Computed values

* tetragonal LaTaNbGe2 [I-4m2, #119]: DFT (r2SCAN) energy above hull 24 meV/atom, cohesive energy 5.85 eV/atom, states at Fermi level 0.33 per eV per atom, unenhanced Sommerfeld coefficient 3.85 mJ/(mol K²), density 8.91 g/cm³, formation energy with spin-orbit coupling -0.637 eV/atom
* orthorhombic Nb5Ru6Au [Immm, #71]: DFT (r2SCAN) energy above hull 47 meV/atom, cohesive energy 6.35 eV/atom, states at Fermi level 0.84 per eV per atom, unenhanced Sommerfeld coefficient 23.8 mJ/(mol K²), density 11.16 g/cm³, formation energy with spin-orbit coupling -0.242 eV/atom
* orthorhombic CuMnPu2O8 [Cmmm, #65]: DFT (r2SCAN) energy above hull 148 meV/atom, cohesive energy 5.30 eV/atom, states at Fermi level 0.34 per eV per atom, unenhanced Sommerfeld coefficient 9.6 mJ/(mol K²), density 8.46 g/cm³, formation energy with spin-orbit coupling -2.342 eV/atom
* hexagonal Cs3Mo2O7Br [P63/mmc, #194]: DFT (r2SCAN) vibrational entropy (50 K) 94 J/(mol K), vibrational entropy (100 K) 202 J/(mol K), vibrational entropy (200 K) 348 J/(mol K), vibrational entropy (298 K) 450 J/(mol K), vibrational entropy (600 K) 649 J/(mol K), vibrational entropy (1000 K) 806 J/(mol K)
* WIrCo2, film with its surfaces parallel to the (010) planes, ~9 Å thick ({10-10} of the parent hexagonal lattice): PBEsol+DMFT electronic heat capacity coefficient γ 20.592 mJ/(mol K²)
* Ca4PdAu [P4/mmm]: DFT (r2SCAN) energy above hull 55 meV/atom, cohesive energy 3.18 eV/atom, states at Fermi level 0.42 per eV per atom, unenhanced Sommerfeld coefficient 5.88 mJ/(mol K²), density 4.29 g/cm³, formation energy with spin-orbit coupling -0.550 eV/atom
* AlTi3O6 [P2/c]: r2SCAN, harmonic, at constant volume harmonic heat capacity at 298 K by r2SCAN 183 J/(mol K)
* cubic Ca2CrH6 [Fm-3m, #225]: DFT (r2SCAN) energy above hull 8 meV/atom, cohesive energy 2.88 eV/atom, states at Fermi level 0.24 per eV per atom, unenhanced Sommerfeld coefficient 5.13 mJ/(mol K²), density 2.47 g/cm³
* cubic BaLaFe2O6 [Fm-3m, #225]: r2SCAN+U energy above hull 48 meV/atom, states at Fermi level 0.12 per eV per atom, unenhanced Sommerfeld coefficient 2.9 mJ/(mol K²), density 6.59 g/cm³
* Ta10CoIr [C2/m]: PBEsol+DMFT electronic heat capacity coefficient γ 25.60 mJ/(mol K²)
* monoclinic Sc2Mo2C3 [C2/m, #12], (001) surface, 5.2 Å thick: PBEsol+DMFT electronic heat capacity coefficient γ 11.396 mJ/(mol K²)
* hexagonal CeNi5Sn [P63/mmc, #194]: DFT (r2SCAN) energy above hull 0.0 meV/atom, cohesive energy 4.70 eV/atom, states at Fermi level 0.73 per eV per atom, unenhanced Sommerfeld coefficient 11.97 mJ/(mol K²), density 9.23 g/cm³, formation energy with spin-orbit coupling -0.341 eV/atom; vs lab value: density = 8.78 g/cm³ (directly measured density)
* hexagonal ZrMnGaC [P-6m2, #187]: PBEsol+DMFT electronic heat capacity coefficient γ 17.720 mJ/(mol K²)
* hexagonal SrCo2Al9 [P6/mmm, #191]: DFT (r2SCAN) electron phonon coupling lambda 0.12, three lowest branches share of lambda 17 %, superconducting temperature 0.00 K, superconducting temperature anisotropic 0.00 K, Sommerfeld coefficient with phonon enhancement 4.1 mJ/(K² mol of formula units), states of both spins at Fermi level 0.13 per eV per atom; vs lab value: Sommerfeld coefficient = 4.99 mJ/(mol K²) (at low temperatures, from the heat capacity, on single crystals)
* Ba6In2P [P21/c]: DFT (r2SCAN) energy above hull 64 meV/atom, cohesive energy 2.85 eV/atom, states at Fermi level 0.34 per eV per atom, unenhanced Sommerfeld coefficient 7.20 mJ/(mol K²), density 4.24 g/cm³
* amorphous Sb48Ga8Te44: r2SCAN+rVV10 (remark: a learned potential made the glass) vibrational entropy at 300 K 5.85 k_B per atom, zero-point energy 18.3 meV/atom